First-principles data

When a (100)-oriented film of W2Pt4Ni3 (roughly 8 angstroms thick, using the ordered phase's crystallographic axes, outermost nickel atoms replaced by copper) is calculated with DFT-PBEsol, the density of states within about 0.2 eV of the Fermi energy is 0.804 states/eV per atom.
When Ag2RuO4 in Pnma is calculated with DFT-r2SCAN, the maximum spin moment within an atomic sphere is 0.76 μ_B and the total energy of the lowest non-AM ordering minus that of the lowest AM ordering is -17 meV per magnetic atom.
We ran PET-MAD-S 1.6 (machine-learned potential) on Au5In in R32 and found that its heat of formation is -0.08 eV/atom.
We ran DFT-r2SCAN on Nb3S4 in P63/m and found that its phonon cutoff frequency is 405 1/cm, its DOS-weighted average phonon frequency ωav is 247 1/cm, its ΘD from the first moment of the phonon DOS is 474 K, its largest phonon band gap is 60 1/cm, its zero-point energy is 45.9 meV atom⁻¹ and its constant-volume specific heat (Cv, 298 K) is 0.376 kJ/(kg K).
We ran MS2 on Mg2Y in Fd-3m and found that its heat of formation is -0.10 eV/atom. Measurements on Mg2Y (P63/mmc) find a formation enthalpy of -42.61 kJ/mol, or -0.1472 eV/atom (calorimetry).
We ran DFT-r2SCAN on LaPtAl6 in P4/mmm and found that its ωp is 4.22 eV, its rms Fermi velocity ⟨v_F²⟩^(1/2) is 7.99 ×10⁵ m/s, its ρλ is 23.4 ×10⁻¹⁶ Ω m², its minimum plasma frequency is 3.65 eV, its largest intraband plasma frequency is 4.47 eV and its product of resistivity and electron mean free path along the most favourable axis is 21.7 ×10⁻¹⁶ Ω m².
When CsRbZnF5 in Pmmm is calculated with r2SCAN + SOC, the orbital moment μL of Zn for b-axis magnetisation is 0.010 μ_B and the μ_orb of Zn (spins ∥ c) is 0.010 μ_B.
We ran r2SCAN+U on KBaUBr6 in P-31c and found that its energy above the convex hull is 56 meV atom⁻¹ and its mass density is 3.94 g/cc.
When TiPdGe in Pnma is calculated with DFT-r2SCAN, the mass density is 8.120 g/cc, the average nearest-neighbor distance ⟨dNN⟩ is 2.523 Å, the cell length a is 6.396 Å, the b-axis length is 3.844 Å, the c lattice constant is 7.550 Å and the mean interatomic distance between germanium and its 9 nearest neighbouring atoms is 2.624 Å. Measurements on it find a = 6.371, b = 3.857, c = 7.537 Å (X-ray diffraction, on the paper's own axes).
When Fr2NaScBr6 in Fm-3m is calculated with r2SCAN + SOC, the r2SCAN+SOC band gap is 3.47 eV.
When c-BAs (applied [110]–[001] shear of +5.4%) is calculated with GLLB-SC, the computed direct band gap is 2.989 eV. Experimentally, unstrained BAs (zinc blende, F-43m) has a smallest direct gap of 4.12 eV (300 K, spectroscopic ellipsometry).
We ran r2SCAN and r2SCAN+rVV10 on ordered Cs0.5Li0.5Br in P4/nmm and found that its low-frequency dielectric constant is 6.6.
We ran r2SCAN+U+rVV10 on Na3Fe2Br8 in C2/m and found that its average volume per atom is 29.1 Å3/atom.
When TbMnB4 in Pbam is calculated with DFT-r2SCAN, the single-crystal elastic constant C44 is 186 GPa, the single-crystal elastic constant C55 is 186 GPa and the single-crystal elastic constant C66 is 225 GPa.
When La2HfN2S2 in I4/mmm is calculated with r2SCAN + SOC (remark: The undoped crystal's own electrons and holes change the coefficient by 10 μV/K or more up to 10¹⁸ per cm³ at 900 K, and the second set's often at heavier doping and lower temperature too. Those values hang on the gap, and on giving electrons and holes the same relaxation time. r2SCAN usually makes a gap too narrow. HSE06 gives these bands a gap of 1.62 eV), the undoped conductivity σ divided by scattering time τ at 600 K is 0.00027 ×10¹⁸ per Ω m s and the undoped conductivity σ divided by scattering time τ at 900 K is 0.014 ×10¹⁸ per Ω m s.
We ran DFT-r2SCAN on HfZr2C2 in P-3m1 and found that its largest atom-resolved magnetic moment is 0.08 μ_B, its saturation magnetisation μ_0M_s is 0.00 T, its magnitude of the spin polarisation P at the Fermi energy is 0.00 % and its FM stabilisation energy against the most favourable competing order is -6 meV per magnetic atom.
When TlTaOBr2Cl2 in C2 is calculated with r2SCAN+rVV10, the shortest Ta–O bond length is 1.84 Å, the shortest Ta–Cl bond length is 2.39 Å, the shortest Ta–Br bond length is 2.54 Å and the shortest Tl–Cl bond length is 3.27 Å.
We ran DFT-HSE06 on Heusler MnCo2Si ((110)-plane biaxial strain: +3%) and found that its softest optical mode frequency at q = 0 (negative if unstable) is 239.4 1/cm.
We ran DFT-r2SCAN on post-perovskite CaIrO3 and found that its mass density is 8.24 g/cc, its decomposition energy (negative if stable) is -2 meV atom⁻¹, its cohesive energy of the solid is 5.45 eV/atom and its DOS at EF is 0.24 per eV per atom.
When Sc3Ru3Ga2B in P-62m is calculated with DFT-r2SCAN, the colour parameter L* is 75, the a* is 4, the CIELAB b* (+ yellow, − blue) is 2 and the chroma (C*ab) is 5.
When SiO2(110) (I-42d) deposited on ZnO(10-10) is calculated with r2SCAN+rVV10, the work of separation per unit area is 0.777 J m-2, the minimum interfacial distance is 1.65 Å and the interface dipole is 0.451 eV.
We ran r2SCAN+rVV10 on a neutral Se vacancy in NaSr3AlAs2Se2 in P2/m (Se-rich) and found that its defect formation energy is 5.18 eV.
We ran MACE-MPA-0 (machine-learned potential) on LiZn2AlO4 in I-42m and found that its heat of formation is -2.21 eV/atom.
We ran r2SCAN+rVV10 on hexagonal CdS(10-10) deposited on AlSb(110) and found that its work of separation per unit area is 0.54 J m-2, its minimum interfacial distance is 2.34 Å and its interface dipole is 0.35 eV.